Simulation summary

## WTi<sub>3</sub>S<sub>4</sub>Se<sub>4</sub> (R3m, no. 160)
SevenNet-l3i5 (machine-learned potential) results
average volume per atom: 21.0 A^3/atom

## intermetallic Ta<sub>2</sub>In (I4/mmm, no. 139)
r2SCAN+rVV10 results
average volume per atom: 18.9 A^3/atom

## rubidium bismuth zinc telluride RbBiZnTe<sub>3</sub> (P2<sub>1</sub>/m, no. 11)
r2SCAN+rVV10 results
average volume per atom: 36.4 A^3/atom

## NaLi<sub>2</sub>H<sub>3</sub>I<sub>2</sub>ClBr<sub>3</sub> (P1, no. 1)
DFT (PBEsol) results
average volume per atom: 26.5 A^3/atom

## In4As3Sb (R3m)
MACE-MPA-0 (machine-learned potential) results
average volume per atom: 31.3 A^3/atom

## tantalum monosulfide (Cm, no. 8)
DFT (r2SCAN) results
average volume per atom: 16.4 A^3/atom

## Ge<sub>3</sub>Pb<sub>4</sub>C<sub>3</sub> (R3m, no. 160)
DFT (r2SCAN) results
average volume per atom: 21.9 A^3/atom

## palladium tantalum oxide PdTa<sub>2</sub>O<sub>6</sub> (P-42<sub>1</sub>m, no. 113)
DFT (r2SCAN) results
average volume per atom: 12.1 A^3/atom

## cesium lithium technetium iodide CsLiTcI<sub>6</sub> (P312, no. 149)
r2SCAN+rVV10 results
average volume per atom: 43.9 A^3/atom

## Nb<sub>2</sub>TiGeC<sub>4</sub> (P3m1, no. 156)
HSEsol+SOC results
average volume per atom: 13.0 A^3/atom

## intermetallic Dy<sub>2</sub>RhCu (Fm-3m, no. 225)
DFT (r2SCAN) results
average volume per atom: 20.1 A^3/atom

## delafossite copper aluminum oxide (R-3m, no. 166)
rVV10 results
average volume per atom: 10.4 A^3/atom
expt.: volume = 10.04 Å³/atom (diffraction)

## potassium actinium plutonium sulfide K<sub>2</sub>AcPuS<sub>4</sub> (P2/m, no. 10)
r2SCAN+rVV10 results
average volume per atom: 28.8 A^3/atom

## intermetallic Ba<sub>12</sub>PtAu<sub>5</sub> (C2/m, no. 12)
r2SCAN+rVV10 results
average volume per atom: 47.4 A^3/atom

## ZrO2 (P42/nmc)
WC results
average volume per atom: 11.2 A^3/atom
expt.: volume = 11.16 Å³/atom (diffraction)

## lanthanum titanium oxide La<sub>2</sub>Ti<sub>4</sub>O<sub>11</sub> (C2/c, no. 15)
DFT (r2SCAN) results
average volume per atom: 12.7 A^3/atom

## barium magnesium silicide Ba<sub>2</sub>MgSi (Amm2, no. 38)
vdW-DF2 results
average volume per atom: 39.2 A^3/atom

## NbPSe (Immm)
SevenNet-0 (machine-learned potential) results
average volume per atom: 18.2 A^3/atom
expt.: volume = 17.15 Å³/atom (diffraction)

## manganese(II) oxide (P6<sub>3</sub>/mmc, no. 194)
r2SCAN+U results
average volume per atom: 11.0 A^3/atom
expt.: MnO (Fm-3m): volume = 10.98 Å³/atom (diffraction)

## cobalt copper indium antimonide CoCuInSb (P2/m, no. 10)
SevenNet-0 (machine-learned potential) results
average volume per atom: 18.1 A^3/atom

## cerium manganese copper germanide CeMnCuGe<sub>2</sub> (I-4m2, no. 119)
TM results
average volume per atom: 17.2 A^3/atom

## Ca2AlTaO6 (Fm-3m)
MACE-MPA-0 (machine-learned potential) results
average volume per atom: 11.6 A^3/atom

## Nb-1212 (Sr<sub>2</sub>GdCu<sub>2</sub>NbO<sub>8</sub>) (I4/mcm, no. 140)
DFT (r2SCAN) results
average volume per atom: 12.4 A^3/atom

## AuAs2P (I-42d)
r2SCAN+rVV10 results
average volume per atom: 22.3 A^3/atom